Calculated properties

Formula; Method; Volume [Å³ per atom]; experimental value
zirconium carbosulfide MAX phase; DFT (r2SCAN); 15.5; volume 15.12 Å³/atom (diffraction)